ZrTi2Sn2S10 (space group P3m1, no. 156)
functional: HSE06+D3(BJ)
theoretical maximum gap around the Fermi energy: 1.225 eV
theoretical gap between the highest occupied and lowest unoccupied levels: 1.225 eV

Cd3Hg2Zn2S7 (space group Cm), Ga substituting for Hg (site 1 of 2), 1 in 6
functional: DFT-r2SCAN
theoretical maximum gap around the Fermi energy: 0.768 eV
theoretical gap between the highest occupied and lowest unoccupied levels: 0.000 eV

SnGe2SiSe8 (space group P2, no. 3), chlorine incorporated on the selenium sublattice (next to 1 Si and 1 Sn), 1 out of 16
functional: DFT-r2SCAN
remark: doubtful
theoretical maximum gap around the Fermi energy: 0.621 eV

beta-cristobalite SiO2 (space group I-42d, no. 122), neutral missing silicon atom, 24 atoms per supercell
functional: DFT (LDA)
theoretical maximum gap around the Fermi energy: 4.067 eV
theoretical gap between the highest occupied and lowest unoccupied levels: 0.000 eV
observed: undoped SiO2 (amorphous): band gap 8.9 eV (approximate)

thortveitite (Sc2Si2O7) (space group C2/m, no. 12), lithium incorporated on the scandium sublattice, 1 out of 8
functional: DFT-HSE06
theoretical maximum gap around the Fermi energy: 4.104 eV
theoretical gap between the highest occupied and lowest unoccupied levels: 2.067 eV
cell spin magnetic moment: 2 Bohr magnetons
highest spin moment of any atom: 0.613 Bohr magnetons

RbSO4F (space group P-1)
functional: PBE0
theoretical maximum gap around the Fermi energy: 6.614 eV
theoretical gap between the highest occupied and lowest unoccupied levels: 6.614 eV

Ba3CaTe4 (space group Cmmm), Cl substituting for Te (next to 5 Ba and 1 Ca), 1 in 16
functional: DFT-HSE06
theoretical maximum gap around the Fermi energy: 2.276 eV
theoretical gap between the highest occupied and lowest unoccupied levels: 0.000 eV

In3AlAs4 (space group Amm2, no. 38), neutral indium antisite on the aluminum site, 32 atoms per supercell
functional: DD-PBE0
theoretical maximum gap around the Fermi energy: 0.506 eV
theoretical gap between the highest occupied and lowest unoccupied levels: 0.506 eV

Sr3Ga3Si2SbO14 (space group P321, no. 150), lead incorporated on the gallium sublattice, 1 out of 6
functional: DFT-HSE06
theoretical maximum gap around the Fermi energy: 2.425 eV
theoretical gap between the highest occupied and lowest unoccupied levels: 1.296 eV
cell spin magnetic moment: 1 Bohr magnetons
highest spin moment of any atom: 0.192 Bohr magnetons

ScAl5N6 (space group P31m, no. 157)
functional: DFT (LDA)
theoretical maximum gap around the Fermi energy: 3.789 eV
theoretical gap between the highest occupied and lowest unoccupied levels: 3.789 eV

CdSnGeO4 (space group Pmc21)
functional: HISS
theoretical maximum gap around the Fermi energy: 1.749 eV
theoretical gap between the highest occupied and lowest unoccupied levels: 1.749 eV

zircon-type ZrSiO4
functional: mBEEF
theoretical maximum gap around the Fermi energy: 5.362 eV
theoretical gap between the highest occupied and lowest unoccupied levels: 5.362 eV
observed: band gap 7.1 eV (estimate from synchrotron-excited luminescence spectra)